- MgPdPtCu in Pmmm: DFT (r2SCAN) shear modulus μ 49.1 GPa, elastic modulus (E) 133 GPa, Poisson's ratio σ 0.36, calculated density 11.3 g/cm3, bulk modulus B 153 GPa, elastic anisotropy index Aᵁ 4.5
- Sr3P6O6N8 in P-3, at 300 K: DFT (r2SCAN) frequency below which phonons contribute 50% of κ_L 66 cm^-1, frequency below which phonons contribute 90% of κ_L 521 cm^-1
- Y4GeBiTe2 in P2/m: r²SCAN+rVV10 ρλ product along the least favorable axis 30.7 ×10⁻¹⁶ Ω m²
- Hf2Zr3CrN6 in P-3m1, Zr-site Nb (NbZr) (site 2 of 2), 1 of 9 replaced: DFT (r2SCAN) DOS near E_F (about ±0.4 eV) 0.307 states/eV per atom, spin polarisation near the Fermi level -9.15 %, total spin moment m_s of the cell 5.789 μ_B, maximum local spin moment 2.223 μ_B
- SrCaMgSbAs in Cmc21, at 600 K: r²SCAN+rVV10 phonon frequency at 50% of cumulative κ_lat (grain size 100 nm) 50 cm^-1, phonon frequency at 90% of cumulative κ_lat (grain size 100 nm) 129 cm^-1
- diamond cubic Si in Fd-3m, Au on Si's site next to C on Si's site: hybrid DFT (HSE06) (0/1+) thermodynamic transition level above the valence band edge 0.25 eV, (0/1+) thermodynamic transition level below the conduction band edge 0.89 eV, (1-/0) thermodynamic transition level above the valence band edge 0.61 eV, (1-/0) thermodynamic transition level below the conduction band edge 0.54 eV
- MgAgInTe3 in Cm: rSCAN computed band gap 0.7 eV
- Fr4ZnAs2 in R-3m: r²SCAN+rVV10 enthalpy of formation -0.5 eV/atom
- K2PaSb2Se6 in C2/m: r²SCAN+rVV10 minimum Pa–Se interatomic distance 2.86 Å, minimum Sb–Se interatomic distance 2.86 Å, minimum K–Se interatomic distance 3.28 Å
- Zr5Ge3 in P63/mcm, neutral Zr vacancy (VZr), 4d (1/3, 2/3, z) with z = 0, Zr-rich chemical potentials: DFT (r2SCAN) formation energy E_f 2.5 eV
- Zr2Pd2AlBi in I-42d: HSE06 + SOC Seebeck coefficient at zero doping and T = 600 K -302 uV/K, Seebeck coefficient at zero doping and T = 900 K -238 uV/K
- K2UPuO6 in Fm-3m: r²SCAN+U energy above the convex hull 46 meV/atom, calculated density 6.81 g/cm3
- Zr2PtSi in Amm2: DFT (r2SCAN) Zr 4d contribution to N(E_F) in states per eV per Zr atom 1.25, Pt 5d contribution to N(E_F) in states per eV per Pt atom 0.39, Si 3p contribution to N(E_F) in states per eV per Si atom 0.22
- ilmenite-type TlSbO3: hybrid DFT (HSE06) computed band gap 3.3 eV
- KV(CO3)(PO4) in P21: r²SCAN+U principal EFG component V_zz at the K site -2.06 ×10²¹ V/m², K-site field-gradient asymmetry parameter 0.57, unsigned quadrupole coupling constant (QCC) of K 3.00 MHz, max. NQR freq. (K) 1.58 MHz, principal EFG component V_zz at the V site 6.58 ×10²¹ V/m², V-site field-gradient asymmetry parameter 0.37
- rhombohedral LaFeO3 in R-3c, at 7.5 GPa: DFT-PBEsol DOS near E_F (about ±0.2 eV) 0.559 states/eV per atom, spin polarisation near the Fermi level -62.53 %, maximum local spin moment 2.258 μ_B [lab value: LaFeO3 (Pnma): ordered moment 4.4 μB (for Fe, at 110 K, by neutron diffraction, on a polycrystal)]